DFT results

r2SCAN+rVV10 run on V1.75Mn0.25O5 (Pmmn), random alloy finished: mixing energy = 4.5 meV/atom, interaction parameter = 0.146 eV per shared site, density = 3.53 g/cm³
r2SCAN + spin-orbit coupling run on Ag₃O (P3̄1m), p-type conduction (remark: The undoped crystal's own electrons and holes change the coefficient by 10 μV/K or more up to 10²¹ per cm³ at 300 K, up to 10²¹ at 600 K and up to 10²¹ at 900 K, and the second set's often at heavier doping and lower temperature too. Those values, of which some even have their sign reversed, hang on the overlap, and on giving electrons and holes the same relaxation time. r2SCAN can close a real gap. HSE06 gives these bands no gap) finished: Seebeck coefficient at 300 K (doping 1e+18 per cm³) = -7 μV/K, Seebeck coefficient at 300 K (doping 1e+19 per cm³) = -7 μV/K, Seebeck coefficient at 300 K (doping 1e+20 per cm³) = -6 μV/K, Seebeck coefficient at 300 K (doping 1e+21 per cm³) = 2 μV/K
r2SCAN + spin-orbit coupling run on SrTeS2 (C2/c), electrons (remark: The undoped crystal's own electrons and holes change the coefficient by 10 μV/K or more up to 10¹⁸ per cm³ at 900 K, and the second set's often at heavier doping and lower temperature too. Those values hang on the gap, and on giving electrons and holes the same relaxation time. r2SCAN usually makes a gap too narrow. HSE06 gives these bands a gap of 1.45 eV) finished: Seebeck coefficient at 600 K (doping 1e+18 per cm³) = -558 μV/K, Seebeck coefficient at 600 K (doping 1e+19 per cm³) = -363 μV/K, Seebeck coefficient at 600 K (doping 1e+20 per cm³) = -191 μV/K, Seebeck coefficient at 600 K (doping 1e+21 per cm³) = -94 μV/K
r2SCAN + spin-orbit coupling run on Pb2AuI7 (P-1) (remark: The undoped crystal's own electrons and holes change the coefficient by 10 μV/K or more up to 10¹⁸ per cm³ at 600 K and up to 10¹⁹ at 900 K, and the second set's often at heavier doping and lower temperature too. Those values, of which some even have their sign reversed, hang on the gap, and on giving electrons and holes the same relaxation time. r2SCAN usually makes a gap too narrow. HSE06 gives these bands a gap of 1.29 eV) finished: undoped Seebeck coefficient with scattering by density of states (600 K) = -493 μV/K, undoped Seebeck coefficient with scattering by density of states (900 K) = -395 μV/K
DFT-r2SCAN run on GeSiSrZn₂ (I4mm) finished: field gradient Vzz (Sr) = 2.38 ×10²¹ V/m², field gradient's asymmetry (Sr) = 0.00, quadrupole coupling size (Sr) = 17.5 MHz, highest NQR line (Sr) = 2.92 MHz, field gradient Vzz (Zn) = -2.42 ×10²¹ V/m², field gradient's asymmetry (Zn) = 0.72
DFT-r2SCAN run on AlBa₃HO₄ (Pnma) finished: elastic constant (C11) = 117 GPa, elastic constant (C12) = 51.3 GPa, elastic constant (C13) = 42.7 GPa, elastic constant (C22) = 138 GPa, elastic constant (C23) = 58.8 GPa, elastic constant (C33) = 98.5 GPa
r2SCAN+rVV10 run on P6₃/mmc NbSe₂(0001)/P4/nmm CuMnAs(110) junction finished: shortest distance across = 2.44 Å, contact potential = 1.73 eV
rSCAN run on Cd₂HgPbSTe₃ (Pm) finished: volume = 35.5 Å³/atom
r2SCAN with HSE06 band edges run on AlAs, native arsenic interstitial, under the most favorable growth conditions for the defect (remark: further charges may be stable) finished: formation energy with Fermi level in mid gap = 3.59 eV
r2SCAN+rVV10 with HSE06 band edges run on F4̄3m BAs(111)B/P3₁21 BaZnO₂(101̄0) stack finished: valence offset (film less substrate) = 3.21 eV, conduction offset (film less substrate) = 0.99 eV
DFT-r2SCAN run on BCo₁₄Pd₂Si₁₆ (P1), non-spin-polarized finished: formation energy = -0.37 eV/atom
HSE06 + spin-orbit coupling run on AlInSb₂ (I4̄2d), electrons as charge carriers finished: Seebeck coefficient at 600 K (doping 1e+18 per cm³) = -474 μV/K, Seebeck coefficient at 600 K (doping 1e+19 per cm³) = -303 μV/K, Seebeck coefficient at 600 K (doping 1e+20 per cm³) = -160 μV/K, Seebeck coefficient at 600 K (doping 1e+21 per cm³) = -73 μV/K
r2SCAN shifted to the HSE06 gap run on CmZnPO (R3̄m) finished: refractive index at 589 nm (across c) = 3.13, refractive index at 589 nm (along c) = 3.23
r2SCAN with HSE06 band edges run on wurtzite ZnO (P63mc), B on Zn's site, in the growth that favours it most (remark: further charges may be stable) finished: formation energy with Fermi level at valence band top (charge +1) = -1.51 eV, formation energy with Fermi level at valence band top (charge 0) = 0.98 eV
r2SCAN+U run on Cu₄O₄V (Pban) finished: net magnetic moment = 0.00 μB/atom
r2SCAN+rVV10 run on CaPb2CdTe4 (P2/m) finished: formation energy = -0.80 eV/atom
DFT-r2SCAN run on Rh6In5Ga (Cmmm) finished: absorption of a small sphere in water (400 to 700 nm) = 18 μm²/μm³, absorption of a small sphere in water (700 to 1350 nm) = 7.6 μm²/μm³
DFT-r2SCAN run on FeV₃ (Fm3̄m) finished: mean spins with what they induce (Fe) = 1.51 μB
r2SCAN + spin-orbit coupling run on GaIr₂Mn (P4/mmm) finished: magnetic anisotropy constant = 5.10 MJ/m³, magnetic anisotropy energy = 1.8 meV per magnetic atom
DFT-r2SCAN run on As₅Ga₆P (Cm), (010) biaxial strain, ε = -1% finished: energy relative to the unstrained cell = 2.521 meV/atom, mean in-plane stress, positive in tension = -1.704 GPa
r2SCAN+rVV10 run on La8Bi5As (I-4) finished: plasma frequency = 1.44 eV, rms Fermi velocity = 1.67 ×10⁵ m/s, resistivity times mean free path = 44.3 ×10⁻¹⁶ Ω m², lowest plasma frequency = 1.25 eV, highest plasma frequency = 1.53 eV, resistivity times mean free path along best axis = 39.4 ×10⁻¹⁶ Ω m²
DFT-r2SCAN run on Ir₅Mo (Cmmm) finished: absorption of a small sphere in water (400 to 700 nm) = 7.1 μm²/μm³, absorption of a small sphere in water (700 to 1350 nm) = 2.1 μm²/μm³
DFT-r2SCAN run on CCs₃O₈V (Cm) finished: volume = 19.0 Å³/atom; vs lab value: volume = 18.91 Å³/atom (296 K, diffraction)
DFT-r2SCAN run on BeHgSe₂ (Pna2₁), absolute temperature 300 K finished: cubic forces at classical thermal displacements percent of harmonic = 22, four phonon percent of heat carrying phonons scattering = 20, tunnelling percent of conductivity = 11
DFT-r2SCAN run on BNTi₂ (Cmcm) finished: superconducting temperature at other mu star (0.10) = 0.93 K, superconducting temperature at other mu star (0.16) = 0.00 K
rMS-RPBEl run on SeZn (Fm3̄m) (remark: doubtful: it includes the strain energy of another functional's geometry) finished: energy relative to the R-3m structure = 235.9 meV/atom
DFT-r2SCAN run on Ag₄BaIn₂ (I4/mcm) finished: electrons per atom (filled shells, Ba 5p) = 6.0, band centre from the Fermi level (filled shells, Ba 5p) = -14.13 eV, electrons per atom (filled shells, Ag 4d) = 9.8, band centre from the Fermi level (filled shells, Ag 4d) = -5.00 eV, electrons per atom (filled shells, In 5s) = 1.5, band centre from the Fermi level (filled shells, In 5s) = -5.63 eV
SevenNet-0 (machine-learned potential) run on IrZn₂ (Fm3̄m) finished: formation energy = 0.05 eV/atom
Boltzmann equation in PET-OMat, on a structure that the potential relaxed and DFT didn't run on MoO₂Zn (P4₂/mmc), temperature: 300 finished: share of the lattice thermal conductivity that is tunnelling between modes at 300 K by the Boltzmann equation in a learned potential = 0.72 %, share of the heat-carrying phonons' scattering that is by four-phonon collisions at 300 K by the Boltzmann equation in a learned potential = 11.6 %, free path beyond which half of the heat is carried at 300 K by the Boltzmann equation in a learned potential = 58.4 nm, lattice thermal conductivity along a at 300 K by the Boltzmann equation in a learned potential = 27.48 W/(m K), lattice thermal conductivity along b at 300 K by the Boltzmann equation in a learned potential = 27.48 W/(m K), lattice thermal conductivity along c at 300 K by the Boltzmann equation in a learned potential = 18.55 W/(m K)
a dielectric-dependent hybrid + spin-orbit coupling run on interface of BaSn₀.₂₅Zr₀.₇₅O₃ with BaSnO₃, (001) orientation, at the in-plane lattice constant of BaSnO₃ (remark: this method failed a lab check: barrier for electrons) finished: electron barrier from the first layer into the second = -2.702 eV
DFT-HSE06 run on Hg₃MgTe₄ (P4̄3m) finished: calculated band gap = 0.77 eV
r2SCAN+U+rVV10 run on Br₆NiPu (C2/m) finished: volume = 29.7 Å³/atom